1. hexagonal SnAl<sub>5</sub>Ag<sub>12</sub> (P-62m, No. 189): GGA-PBEsol atomic volume 16.6 Å³/atom
2. Sc6As2PS3 (C2/m): GGA-PBEsol atomic volume 18.2 Å³/atom
3. monoclinic ULiI<sub>4</sub> (C2/m, No. 12): r2SCAN+rVV10 atomic volume 38.9 Å³/atom
4. orthorhombic AlTaZr (Imma, No. 74): GGA-PBEsol atomic volume 18.8 Å³/atom
5. defect chalcopyrite Ga<sub>2</sub>ZnS<sub>4</sub>: revPBE+D3 atomic volume 20.1 Å³/atom
6. orthorhombic Ga<sub>3</sub>Au<sub>2</sub>Sr<sub>3</sub> (Cmcm, No. 63): r²SCAN atomic volume 26.9 Å³/atom
7. monoclinic Bi<sub>4</sub>Au<sub>3</sub> (C2/m, No. 12): r2SCAN+rVV10 atomic volume 26.5 Å³/atom
8. rhombohedral Bi<sub>2</sub>BaLi<sub>4</sub> (R-3m, No. 166): PET-OMAD-S (machine-learned potential) atomic volume 25.3 Å³/atom
9. rhombohedral ULi<sub>6</sub>O<sub>6</sub> (R-3m, No. 166), +1% uniaxial strain along [1-100]: MACE-MPA-0 (machine-learned potential) atomic volume 12.0 Å³/atom [experimental value: unstrained ULi6O6 (R-3m): volume 11.35 Å³/atom (diffraction)]
10. orthorhombic AuSr<sub>5</sub>As<sub>2</sub>O (Cmc2<sub>1</sub>, No. 36): r2SCAN+rVV10 atomic volume 27.4 Å³/atom
11. triclinic Y<sub>2</sub>BaSi<sub>2</sub>O<sub>7</sub>F<sub>2</sub> (P-1, No. 2): r²SCAN atomic volume 13.4 Å³/atom [experimental value: volume 13.37 Å³/atom (293 K, diffraction)]
12. orthorhombic HfScLiO<sub>4</sub> (Imma, No. 74): r²SCAN atomic volume 12.4 Å³/atom
13. orthorhombic Mn<sub>2</sub>SrN<sub>3</sub> (Cmcm, No. 63), -2.25% biaxial strain in the (010) plane: r²SCAN atomic volume 13.5 Å³/atom
14. hexagonal Ni<sub>5</sub>Te (P-62m, No. 189): r²SCAN atomic volume 11.9 Å³/atom
15. orthorhombic FeBiBa<sub>2</sub>Se<sub>5</sub> (Pnma, No. 62): r2SCAN+rVV10 atomic volume 29.4 Å³/atom
16. CsLiPtCl6 (P312): r2SCAN+rVV10 atomic volume 29.5 Å³/atom
17. Cu2CdSnSe4 (Aem2): PET-OMAD-S (machine-learned potential) atomic volume 24.1 Å³/atom [experimental value: Cu2CdSnSe4 (I-42m): volume 24.26 Å³/atom (diffraction)]
18. monoclinic Ni<sub>4</sub>Ti<sub>2</sub>ZrHfSi<sub>4</sub> (Cm, No. 8): GGA-PBEsol atomic volume 14.3 Å³/atom
19. cubic AuRhTi<sub>6</sub> (Pm-3, No. 200): r²SCAN atomic volume 16.1 Å³/atom
20. SnGeC4 (P3m1): LDA atomic volume 10.5 Å³/atom
21. tetragonal Rb<sub>2</sub>TeO<sub>4</sub> (I4/mmm, No. 139): SevenNet-0 (machine-learned potential) atomic volume 17.2 Å³/atom
22. orthorhombic Pt<sub>2</sub>Mg<sub>4</sub>YSr (Amm2, No. 38), -2% uniaxial strain along [100]: GGA-PBEsol atomic volume 22.3 Å³/atom
23. triclinic SrCuHF<sub>6</sub> (P-1, No. 2): r²SCAN atomic volume 12.3 Å³/atom
24. monoclinic Au<sub>2</sub>Na<sub>2</sub>P<sub>2</sub>S<sub>6</sub> (C2, No. 5): r²SCAN atomic volume 22.7 Å³/atom